Simulation summary

- Al$_{3}$AsO$_{6}$ [P-3]: r2SCAN+D4 (remark: without LO-TO splitting) maximum zone-center phonon frequency (no LO-TO splitting) 864 1/cm
- BCNbV [R3m]: MACE-MPA-0 (machine-learned potential) lowest Γ-point phonon frequency excluding acoustic modes (imaginary reported as negative) 198.7 1/cm
- N$_{4}$NbTi$_{3}$ [P4/mmm]: DFT (PBEsol) bulk modulus B 309 GPa
- TiNbSe2 [P-3m1]: DFT (r2SCAN) bulk modulus B 138 GPa
- CO$_{6}$SeSr$_{2}$ [P2$_{1}$/m]: DFT (PBEsol) mean atomic volume 14.1 Å3/atom
- B$_{2}$Ir$_{2}$Si(001) surface [I4/mmm]: DFT (PBE) specific surface energy 1.21 J/m^2
- fluorite-type AuIn$_{2}$: DFT (PBEsol) electronic density of states near the Fermi level (within about 0.2 eV) 0.347 states/eV per atom, ⟨v$_{F}$⟩ 11.40 10⁵ m/s, directionally averaged bare plasma frequency 7.397 eV, direction-averaged ρλ 11.14 10⁻¹⁶ Ω m²
- LuCrSeS [Cm]: DFT (r2SCAN) electron density-of-states effective mass 1.21 mₑ, lightest principal electron mass 0.43 mₑ, largest principal value of the conduction-band effective mass tensor 4.79 mₑ, energy separation to the next conduction band at the CBM 0.92 eV, m*$_{DOS}$,h 1.46 mₑ, m$_{h}$* along the lightest direction 1.17 mₑ
- O$_{2}$Si [I-42d]: the Bethe-Salpeter equation (on r2SCAN's bands) S$_{1}$ exciton binding energy (BSE) 1.407 eV, energy of the first bright exciton relative to the lowest singlet exciton 1203 meV; vs experimental value: O2Si (α-quartz, P3121): exciton binding energy 0.6 eV (single crystal, approximate, absorption edge minus first exciton peak)
- AlGa$_{2}$P$_{3}$ [C222$_{1}$]: GFN1-xTB (tight binding) total energy with respect to the C222-ordered phase -1.040 meV/atom
- Mg2ZrBr6 [P21/m]: r2SCAN+rVV10 mass per unit volume 4.34 g/cm^3, ΔE vs. competing phases 20 meV/atom, cohesive energy 3.68 eV/atom
- AlBP$_{2}$ [R3m], -0.5% equibiaxial strain in (11-20): MACE-MPA-0 (machine-learned potential) mean atomic volume 16.0 Å3/atom
- BiSbTe$_{3}$ [Cm], sheet, layer count 2: PBE+D3(BJ) energy of cleavage 0.45 J/m^2
- GaN$_{3}$ScY [P3m1], (0001) biaxial strain, ε$_{∥}$ = -2.25%, ε$_{⊥}$ = 0: DFT (PBEsol) average electron effective mass 0.33 mₑ
- GeS [P213]: DD-r2SCANH with spin-orbit coupling DD-r²SCANH E$_{g}$(min. direct) − E$_{g}$(fundamental) 0.00 eV
- AsB$_{2}$Sb [R3m], +3% strain applied along the [0001] axis: DFT (PBEsol) bulk modulus B 107 GPa
- FeP$_{6}$Pt [C2/m]: DFT (r2SCAN) ΔH$_{f}$ -0.51 eV/atom
- La$_{4}$O$_{12}$Ti$_{3}$ [R-3]: hybrid DFT (HSE06) theoretical lowest direct bandgap 4.57 eV; vs experimental value: band gap 3.95 eV (powder, diffuse reflectance onset)
- fcc Ca, (111) biaxial strain, ε$_{∥}$ = +2%, ε$_{⊥}$ = 0: DFT (PBEsol) electronic density of states near the Fermi level (within about 0.2 eV) 1.312 states/eV per atom, ⟨v$_{F}$⟩ 3.825 10⁵ m/s, directionally averaged bare plasma frequency 4.140 eV, c-axis Drude plasma frequency 4.041 eV, direction-averaged ρλ 12.62 10⁻¹⁶ Ω m², bulk resistivity × MFP, basal plane 12.62 10⁻¹⁶ Ω m²
- GeN$_{2}$Zn [R-3m]: DFT (PBEsol) average electron effective mass 0.43 mₑ
- CaCo3B2 [P6/mmm]: DFT (PBE) mass per unit volume 6.11 g/cm^3, ΔE vs. competing phases 20 meV/atom, cohesive energy 5.22 eV/atom, total DOS at the Fermi energy 0.33 per eV per atom
- Cs2CrZrN4 [I-4]: DFT (PBE) ΔH$_{f}$ -0.66 eV/atom
- YI3 [R-3], (10-17) surface: r2SCAN+D4 specific surface energy 0.16 J/m^2
- Cu$_{2}$In$_{5}$Li$_{3}$O$_{10}$ [R-3m]: DFT (r2SCAN) mass per unit volume 6.13 g/cm^3, ΔE vs. competing phases 28 meV/atom, cohesive energy 4.33 eV/atom